With r²SCAN, we obtain for La$_{2}$MoO$_{6}$ (I4$_{1}$/acd) an ε$_{s}$ of 14.9. Calculations on TiP$_{3}$TeO$_{12}$ (R3c) with HSE yield a calculated energy gap including spin-orbit interaction of 0.00 eV. With HSE06+SOC, we obtain for electrons in Cu2HgSiTe2S2 (C2) a thermopower S with 1e+18 carriers/cm³ at 600 K of -381 μV/K, a thermopower S with 1e+19 carriers/cm³ at 600 K of -211 μV/K and a thermopower S with 1e+20 carriers/cm³ at 600 K of -117 μV/K. With r²SCAN, we obtain for B on Ga's site next to C on Ga's site in wurtzite GaN (P63mc) a lowest energy found at a separation of 4.5 Å relative to the nearest-neighbor pair (charge state +1) of 0.55 eV. With r²SCAN, we obtain for Rh$_{2}$SnSiS$_{2}$ (P2$_{1}$) (periodic 2/2 multilayer) a formation enthalpy of -0.56 eV per atom. With r2SCAN+rVV10, we obtain for LaRhBr (R-3m) a La-site V$_{zz}$ of -4.92 ×10²¹ V/m², a η of the EFG at La of 0.00, a magnitude of e²qQ/h at the La site of 24.5 MHz, a maximum lanthanum nuclear quadrupole resonance (NQR) frequency of 5.25 MHz and a η of the EFG at Rh of 0.00. In the lab, Cs2Hg3I8 (Cm) shows a volume of 45.23 Å³/atom (294 K, diffraction). With revPBE, we obtain for Cs$_{2}$Hg$_{3}$I$_{8}$ (Cm) (remark: it relaxed far from the starting structure) an average volume per atom of 62.7 Å3/atom. With HLE17, we obtain for HfTi$_{2}$SiO$_{8}$ (Cmm2) a directionally averaged hole effective mass (harmonic mean) of 2.549 m₀. Calculations on a (10-14)-oriented surface of Y$_{2}$NiP$_{2}$ (P6$_{3}$/mmc) (nonmagnetic calculation) with r²SCAN yield an E$_{surf}$ of 1.34 J/m². With r²SCAN, we obtain for Li$_{4}$RhIrGa$_{2}$ (P-4m2) a N(E$_{F}$) including spin-orbit coupling of 0.30 per eV per atom. Calculations on spinel CdRh$_{2}$O$_{4}$ with HSE yield an ε$_{∞}$ of 5.77, a refr. index of 2.40, a birefringence δ of 0.000, a reflectance R (hν < E$_{g}$) of 0.170 and an electronic part of the polarisability (α$_{el}$) of 12.5 Å³ per formula unit. Calculations on Cmc21 Si2N2O(110) on P63/mmc InSe(0001) with r2SCAN+rVV10 yield a work of separation of 0.427 J/m², a shortest interatomic distance across the interface of 2.51 Å and a dipole-induced potential shift at the interface of 1.31 eV.